First-principles data

triclinic MgSc2NbO5N [P1]
functional: r2SCAN
volume: 11.5 Å³/atom

orthorhombic Zr3Fe2Cu [Cmmm]
functional: r2SCAN
volume: 16.2 Å³/atom

orthorhombic YSc2InN4 [Pmmm], (010) biaxial strain, ε = +1.5%
functional: PET-OMat-S (machine-learned potential)
volume: 13.0 Å³/atom

InGa2AlO6 [Cm]
functional: HSE06
volume: 11.1 Å³/atom

tetragonal BaIr2Sn2 [I4/mmm]
functional: r2SCAN
volume: 23.3 Å³/atom

monoclinic Ca2Ag3Al2 [C2/m]
functional: r2SCAN
volume: 22.0 Å³/atom

orthorhombic Ca3Mg3Ge2O2 [Fmm2]
functional: LDA
volume: 17.6 Å³/atom

hexagonal BaPdO3 [P6_3mc]
functional: PBEsol
volume: 14.8 Å³/atom

cubic TiPtCu4 [F-43m]
functional: EAM (force field)
volume: 12.8 Å³/atom

NH4AgMoS4 [I-4]
functional: r²SCAN+rVV10
volume: 16.3 Å³/atom

TaCu5 [P-62m]
functional: PET-MAD-S 1.6 (machine-learned potential)
volume: 12.7 Å³/atom

hexagonal Ti2RhPtGe2 [P-6m2]
functional: OFR2
volume: 14.8 Å³/atom

hexagonal RhAl3 [P6_3/mmc]
functional: r2SCAN
volume: 15.2 Å³/atom

hexagonal HfPdSb [P-62m]
functional: PBEsol
volume: 19.0 Å³/atom

tetragonal Ho2Ti3Si4 [P4_12_12]
functional: r2SCAN
volume: 17.7 Å³/atom
expt.: volume 17.26 Å³/atom (diffraction)

C13H12Br2N2OZn [P-1]
functional: r²SCAN+rVV10
volume: 11.4 Å³/atom

rhombohedral VBSe3 [R-3]
functional: r²SCAN+rVV10
volume: 18.7 Å³/atom

monoclinic KTl2InBr4 [P2/m]
functional: PBEsol
volume: 35.0 Å³/atom

tetragonal RhPdBi [P4/nmm]
functional: r2SCAN
volume: 18.8 Å³/atom

rhombohedral YCo3 [R-3m]
functional: r2SCAN
volume: 14.7 Å³/atom
expt.: volume 14.77 Å³/atom (diffraction)

TaPdIn [Cmcm]
functional: r2SCAN
volume: 17.7 Å³/atom

tetragonal VNbMo6 [P4/mmm]
functional: rev-vdW-DF2
volume: 15.5 Å³/atom

tetragonal ScFe2Si2 [I4/mmm]
functional: r2SCAN
volume: 14.4 Å³/atom
expt.: ScFe2Si2 (Pbcm): volume 13.44 Å³/atom (diffraction)

monoclinic SmFeGe2O7 [P2_1/c]
functional: r²SCAN+U
volume: 12.4 Å³/atom
expt.: volume 12.37 Å³/atom (300 K, diffraction)

LaCu(SO4)2 [P-3m1]
functional: r2SCAN
volume: 13.6 Å³/atom

SrHBr [P4/nmm]
functional: r2SCAN
volume: 21.8 Å³/atom
expt.: volume 21.99 Å³/atom (diffraction)

tetragonal MoRh8 [I4/mmm]
functional: r2SCAN
volume: 13.9 Å³/atom

tetragonal LaYMg4Cd2 [P4/mmm]
functional: r²SCAN+D3(BJ)
volume: 23.4 Å³/atom

orthorhombic PdNiPtSi2 [Pmc2_1], (100) biaxial strain, ε = +1.2%
functional: HSE06
volume: 13.3 Å³/atom

Pd2AlSn [P21/c]
functional: r2SCAN
volume: 17.4 Å³/atom

hexagonal Sr3Ga4Al2 [P-6m2]
functional: r2SCAN
volume: 26.5 Å³/atom

NbRh [P4/mmm]
functional: vdW-DF-cx
volume: 15.5 Å³/atom
expt.: volume 15.38 Å³/atom (diffraction)